Simulation summary

| formula | symmetry | case | theory | remark | result | experiment |
|---|---|---|---|---|---|---|
| Ba3 Mg1 O9 Sb2 | P63/mmc, hexagonal | - | BLYP | - | E_form -2.28 eV/atom | - |
| Zr6PTe2 | P-62m | - | DFT-r2SCAN | - | spectral width of the hyperbolic regime 0.00 eV; mean imaginary part of the interband dielectric function from 800 to 2500 nm 33 | - |
| Ra3TiS5 | I4/mcm | - | r2SCAN+rVV10 | - | average QTAIM atomic volume of Ra 30.3 Å³; average QTAIM atomic volume of Ti 9.9 Å³; average QTAIM atomic volume of S 32.5 Å³ | - |
| Li5Fe3Sb2O10 | P1 | - | r2SCAN+U | - | ρ_calc 4.88 g cm⁻³; energy above the lowest-energy combination of other phases 87 meV atom⁻¹ | - |
| Ag1 Al1 S2 | P3m1, trigonal | -1% (10-10) biaxial strain | DFT-HSE06 | - | calculated bandgap 2.91 eV | unstrained Ag1 Al1 S2 (I-42d): band gap 3.13 eV (single crystal, room-temperature gap) |
| ordered In0.4Ga0.6N | I-4m2, tetragonal | - | DFT-r2SCAN | - | calculated smallest valence-to-conduction band gap at the same k-point 0.862 eV | In0.4Ga0.6N (alloy, P63mc): band gap 2.05 eV (film, optical transmission) |
| Ga2 Hf1 Mn6 Sn4 | P6/mmm, hexagonal | - | DFT-r2SCAN | - | total magnetic moment per atom 1.57 μB/atom | - |
| Ca2InGaS5 | Cmc21 | - | DFT-r2SCAN | - | energy spacing of the two uppermost valence bands 0.02 eV | - |
| Hf2 Sc2 Zr1 | R-3m, rhombohedral | - | DFT-r2SCAN | - | interband ε2 at 0.5 eV 80; interband ε2 at 0.75 eV 50; interband ε2 at 1 eV 39; interband ε2 at 1.25 eV 32; interband ε2 at 1.5 eV 22; interband ε2 at 2 eV 15 | - |
| Sc2GaAl2N5 | I-4m2 | - | PET-OMat-S+D3(BJ) (machine-learned potential) | without LO-TO splitting | maximum zone-center phonon frequency (no LO-TO splitting) 766 cm^-1 | - |
| Sb1 Tm1 | Fm-3m, cubic | - | r2SCAN+rVV10 | 4f levels left out | bandgap calculated with spin–orbit coupling (SOC) 0.00 eV | - |
| Al2 Ca1 Ga2 Sc1 | P-3m1, trigonal | - | DFT-r2SCAN | - | average QTAIM charge of Ca 1.33 e; average QTAIM charge of Sc 1.39 e; average QTAIM charge of Ga -2.06 e; average QTAIM charge of Al 0.70 e | - |